Computed values

Crystal, Space group, observed, Theory, Result
clinoenstatite-type MgGeO3, -, -, Boltzmann equation in r2SCAN, fraction of the phonon thermal conductivity carried by interband tunneling at 300 K (r2SCAN BTE) 3.92 %; ratio of largest to smallest principal lattice thermal conductivity at 300 K from the phonon Boltzmann equation at the r²SCAN level 1.83; r2SCAN phonon thermal conductivity κ_ph in the direction of poorest heat conduction at 300 K 9.86 W/(m·K); average phonon linewidth-to-frequency ratio at 300 K from the Boltzmann transport equation with r2SCAN 1.12 %; mean κ_lat at T = 300 K obtained by solving the phonon Boltzmann equation with r2SCAN force constants 12.72 W/(m·K)
Ca3Al2As4, "C2/c, monoclinic", -, Boltzmann equation in r2SCAN, "fraction of the phonon thermal conductivity carried by interband tunneling at 300 K (r2SCAN BTE) 11.90 %; ratio of largest to smallest principal lattice thermal conductivity at 300 K from the phonon Boltzmann equation at the r²SCAN level 1.45; lattice contribution to the thermal conductivity along the least conducting axis at 300 K, calculated by solving the BTE with the r²SCAN functional 1.62 W/(m·K); average phonon linewidth-to-frequency ratio at 300 K from the Boltzmann transport equation with r2SCAN 1.80 %; mean κ_lat at T = 300 K obtained by solving the phonon Boltzmann equation with r2SCAN force constants 2.10 W/(m·K)"
CeOs4B4, P42/n, -, Boltzmann equation in r2SCAN, fraction of the phonon thermal conductivity carried by interband tunneling at 300 K (r2SCAN BTE) 0.93 %; average phonon linewidth-to-frequency ratio at 300 K from the Boltzmann transport equation with r2SCAN 0.73 %
K4ZnP2, R-3m, -, Boltzmann equation in r2SCAN+rVV10, "fraction of the phonon thermal conductivity carried by interband tunneling at 300 K (r2SCAN BTE) 9.14 %; ratio of largest to smallest principal lattice thermal conductivity at 300 K from the phonon Boltzmann equation at the r²SCAN level 1.20; lattice contribution to the thermal conductivity along the least conducting axis at 300 K, calculated by solving the BTE with the r²SCAN functional 1.41 W/(m·K); average phonon linewidth-to-frequency ratio at 300 K from the Boltzmann transport equation with r2SCAN 4.28 %; mean phonon thermal conductivity κ_ph at 300 K calculated using r2SCAN with van der Waals corrections 1.6 W/(m·K)"
CoPt3O6, "Cmmm, orthorhombic", -, Boltzmann equation in r2SCAN, fraction of the phonon thermal conductivity carried by interband tunneling at 300 K (r2SCAN BTE) 0.73 %; average phonon linewidth-to-frequency ratio at 300 K from the Boltzmann transport equation with r2SCAN 1.05 %
Y2GaN3, C2/c, -, Boltzmann equation in r2SCAN, "fraction of the phonon thermal conductivity carried by interband tunneling at 300 K (r2SCAN BTE) 21.31 %; ratio of largest to smallest principal lattice thermal conductivity at 300 K from the phonon Boltzmann equation at the r²SCAN level 1.42; lattice contribution to the thermal conductivity along the least conducting axis at 300 K, calculated by solving the BTE with the r²SCAN functional 2.18 W/(m·K); mean relative phonon linewidth at 300 K (r2SCAN) 3.4 %; mean κ_lat at T = 300 K obtained by solving the phonon Boltzmann equation with r2SCAN force constants 2.72 W/(m·K)"
Ti6Ga2O, "Fm-3m, cubic", -, Boltzmann equation in r2SCAN, "fraction of the phonon thermal conductivity carried by interband tunneling at 300 K (r2SCAN BTE) 2.84 %; ratio of largest to smallest principal lattice thermal conductivity at 300 K from the phonon Boltzmann equation at the r²SCAN level 1.00; lattice contribution to the thermal conductivity along the least conducting axis at 300 K, calculated by solving the BTE with the r²SCAN functional 12.89 W/(m·K); average phonon linewidth-to-frequency ratio at 300 K from the Boltzmann transport equation with r2SCAN 0.76 %; r2SCAN direction-averaged lattice thermal conductivity κ_L at 300 K 12.89 W/(m·K)"
chalcopyrite CuGaTe2, -, "thermal conductivity 5.5 W/(m K) (polycrystal, 97% dense, 300 K, absolute steady-state method)", Boltzmann equation in r2SCAN+rVV10, "fraction of the phonon thermal conductivity carried by interband tunneling at 300 K (r2SCAN BTE) 1.00 %; ratio of largest to smallest principal lattice thermal conductivity at 300 K from the phonon Boltzmann equation at the r²SCAN level 1.00; lattice contribution to the thermal conductivity along the least conducting axis at 300 K, calculated by solving the BTE with the r²SCAN functional 13.14 W/(m·K); average phonon linewidth-to-frequency ratio at 300 K from the Boltzmann transport equation with r2SCAN 1.00 %; mean phonon thermal conductivity κ_ph at 300 K calculated using r2SCAN with van der Waals corrections 13.1 W/(m·K)"
BaMg2Sb2, "P-3m1, trigonal", -, Boltzmann equation in r2SCAN+rVV10, "fraction of the phonon thermal conductivity carried by interband tunneling at 300 K (r2SCAN BTE) 0.69 %; ratio of largest to smallest principal lattice thermal conductivity at 300 K from the phonon Boltzmann equation at the r²SCAN level 1.10; lattice contribution to the thermal conductivity along the least conducting axis at 300 K, calculated by solving the BTE with the r²SCAN functional 6.99 W/(m·K); average phonon linewidth-to-frequency ratio at 300 K from the Boltzmann transport equation with r2SCAN 0.79 %; mean κ_lat at T = 300 K obtained by solving the phonon Boltzmann equation with r2SCAN force constants 7.44 W/(m·K)"
GdLuO3, Pba2, -, Boltzmann equation in r2SCAN, fraction of the phonon thermal conductivity carried by interband tunneling at 300 K (r2SCAN BTE) 8.07 %; average phonon linewidth-to-frequency ratio at 300 K from the Boltzmann transport equation with r2SCAN 1.48 %
X2-Y2SiO5, "C2/c, monoclinic", "thermal conductivity 4.4 W/(m K) (monoclinic C2/c, single crystal, 303 K, undoped)", Boltzmann equation in r2SCAN, fraction of the phonon thermal conductivity carried by interband tunneling at 300 K (r2SCAN BTE) 12.68 %; ratio of largest to smallest principal lattice thermal conductivity at 300 K from the phonon Boltzmann equation at the r²SCAN level 1.09; r2SCAN phonon thermal conductivity κ_ph in the direction of poorest heat conduction at 300 K 3.62 W/(m·K); average phonon linewidth-to-frequency ratio at 300 K from the Boltzmann transport equation with r2SCAN 1.77 %; mean κ_lat at T = 300 K obtained by solving the phonon Boltzmann equation with r2SCAN force constants 3.76 W/(m·K)
Ga2BiAs, "I-42d, tetragonal", -, Boltzmann equation in r2SCAN+rVV10, fraction of the phonon thermal conductivity carried by interband tunneling at 300 K (r2SCAN BTE) 0.96 %; average phonon linewidth-to-frequency ratio at 300 K from the Boltzmann transport equation with r2SCAN 0.91 %